Calculated properties

Compound; Symmetry; Case; Method; Remark; Result; expt.
Ca₂RhC₂; #164; -; DFT (r2SCAN); -; "volume-normalized absorption cross section of a small nanosphere in water (400–700 nm) 18 μm²/μm³; volume-normalized absorption cross section of a small nanosphere in water (700–1350 nm) 12 μm²/μm³"; -
Sc₄PtNi₂Ge; #166; -; DFT (r2SCAN); -; volume 16.9 A^3/atom; -
Ag(C₂H₆N₂S)(CN); #2; -; r2SCAN+rVV10; -; "principal EFG component V_zz at the Ag site -16.8 ×10²¹ V/m²; (V_xx − V_yy)/V_zz at the Ag site 0.40; principal EFG component V_zz at the S site 21.0 ×10²¹ V/m²; (V_xx − V_yy)/V_zz at the S site 0.29; S quadrupolar coupling constant C_Q (absolute value) 35.2 MHz; highest NQR transition frequency for S 17.8 MHz"; -
ordered Ba₀.₅Ca₀.₅MgIn; #164; -; DFT (r2SCAN); -; "ε_1 at 633 nm -0.54; imaginary part of the relative permittivity at 633 nm 17"; -
Fm-3m CaO(100) on P-3m1 CaMg2N2(10-11), fit 2; -; -; r2SCAN+rVV10; -; "interfacial work of separation 1.20 J/m^2; shortest nearest-neighbour distance across the interface 2.00 Å; interfacial dipole shift -0.375 eV"; -
LiVS₃; #8; -; DFT-PBEsol; -; volume 21.1 A^3/atom; -
CaHfN₂; #129; -; DFT (r2SCAN); -; magnetic moment per atom 0.00 Bohr magnetons per atom; -
L12 Au3Ni; Pm-3m; -; DFT (r2SCAN); -; "lowest zone-center optical phonon frequency (negative if imaginary) 84.07 cm^-1; electron-phonon coupling strength λ 0.167; electron mean free path at 300 K 17.88 nm"; -
Sr₃Zn₄; #71; -; DFT (r2SCAN); -; lowest zone-center optical phonon frequency (negative if imaginary) 58.61 cm^-1; -
In₄LiI₅; #166; -; DFT-PBEsol; -; direction-averaged hole mass m_h (harmonic mean) 0.258 m₀; -
Sc2Br3; C2/m; -; DFT (r2SCAN); -; "elastic shear modulus 7 GPa; Young's modulus E 18 GPa"; -
Pb₃S₂Cl₂; #12; -; r2SCAN + spin-orbit coupling; -; "spin splitting of the valence band 0.00 meV; spin-splitting parameter α of the valence band 0.00 eV Å; conduction-band spin splitting Δ_c 0.00 meV; coefficient α of the linear-in-k spin splitting in the conduction band 0.00 eV Å"; -
NiIn₄; #229; -; DFT (r2SCAN); -; "elastic shear modulus 27.2 GPa; Young's modulus E 72.0 GPa; Poisson's ratio ν 0.32; crystallographic density D_x 7.53 g/cm³; bulk modulus 67.0 GPa; A_U 0.59"; -
SrYAlSe₄; #11; -; r2SCAN+rVV10; -; volume 26.3 A^3/atom; -
ZrSiC₂; #156; -; DFT (r2SCAN); -; direction-averaged hole mass m_h (harmonic mean) 0.344 m₀; -
monolayer MoTe2 on W(111); -; -; r2SCAN+rVV10; -; "rigid work of separation 1.670 J/m^2; height of the monolayer above the substrate surface 2.161 Å; work function Φ of the contact 4.200 eV; vacuum level (VL) shift due to the added sheet 0.036 eV"; -
S replacing Si at the interface between C49-TiSi₂(131) and Si(111); -; 1.3 x 10^14 cm^-2; hybrid DFT (HSE06); "a lone dopant may differ; an idealized interface; the same calculation in r2SCAN failed its lab check"; "electron Schottky barrier height 0.96 eV; φ_B,p 0.19 eV"; -
RbNa₃SnO₄; #88; -; DFT (r2SCAN); -; "first-neighbor distance r(Sn–O) 1.96 Å; first-neighbor distance r(Na–O) 2.21 Å; first-neighbor distance r(Rb–O) 2.96 Å"; -
Sc₂ZrGa₂; #127; -; DFT (r2SCAN); -; compression modulus 89 GPa; -
Mn₂Co₃Al; #65; -; DFT (r2SCAN); -; magnetic moment per atom 1.72 Bohr magnetons per atom; -
CsNO3; Pmmn; +1% biaxial strain in the (100) plane; DFT (r2SCAN); -; "lattice constant a 5.552 Å; lattice parameter b 6.234 Å; lattice constant c 5.137 Å; crystallographic density D_x 3.641 g/cm³; average nearest-neighbor distance ⟨d_NN⟩ 1.645 Å; d_min(N–first shell) 1.254 Å"; unstrained CsNO3 (P31): density = 3.685 g/cm³ (298 K)
2H graphite (C); -; -; HSE06+D3; -; volume 8.8 A^3/atom; volume = 8.82 Å³/atom (diffraction)
RbErGeBr₆; #149; -; r2SCAN+rVV10; -; "in-plane (ab) electron effective mass 1.3 m₀; conduction-band effective mass along c 1.4 m₀"; -
BaTm2NiO5; Immm; -; r2SCAN+U, quasi-harmonic to first order; -; "α_V/3 (300 K, r2SCAN+U) 11.4 ppm/°C; average linear CTE (300–1000 K, r2SCAN+U) 12.61 ppm/°C; mode-averaged Gruneisen parameter ⟨γ⟩ at T = 300 K calculated with r²SCAN+U 1.99; (∂p/∂T)_V (300 K, r2SCAN+U) 5.17 MPa/K"; -
AgAuCl₄; #15; -; HSE06 + spin-orbit coupling; -; 900 K thermoelectric power (TEP) without doping -432 uV/K; -
ScGaSe₂O₆F₂; #6; -; SevenNet-0 (machine-learned potential); -; lowest zone-center optical phonon frequency (negative if imaginary) 31.97 cm^-1; -
TlHF2; P63/mmc; -; DFT (r2SCAN); -; average electron effective mass 0.58 m₀; -
TiWCu; P4/nmm; (001) surface, ending in Cu over Cu and, on the other side, ending in Ti over W; DFT (r2SCAN); -; "averaged surface energy E_surf 2.14 J/m^2; azimuthally averaged mean surface stress (tensile > 0) 1.7 N/m"; -
ordered SnTe₀.₅Se₀.₅; #4; -; hybrid DFT (HSE06); -; computed minimum direct energy gap 1.05 eV; -
SnF4; C2/c; -; vdW-DF-cx; doubtful; direction-averaged hole mass m_h (harmonic mean) 1.338 m₀; -
Ga₇P₃As₄; #146; -; hybrid DFT (HSE06); -; "computed largest gap near E_F 1.975 eV; computed gap between the highest occupied and lowest unoccupied levels 1.975 eV"; -
P6422 TaSi2(0001) on F-43m InAs(110); -; -; r2SCAN+rVV10; -; "shortest nearest-neighbour distance across the interface 2.35 Å; interfacial dipole shift 0.09 eV"; -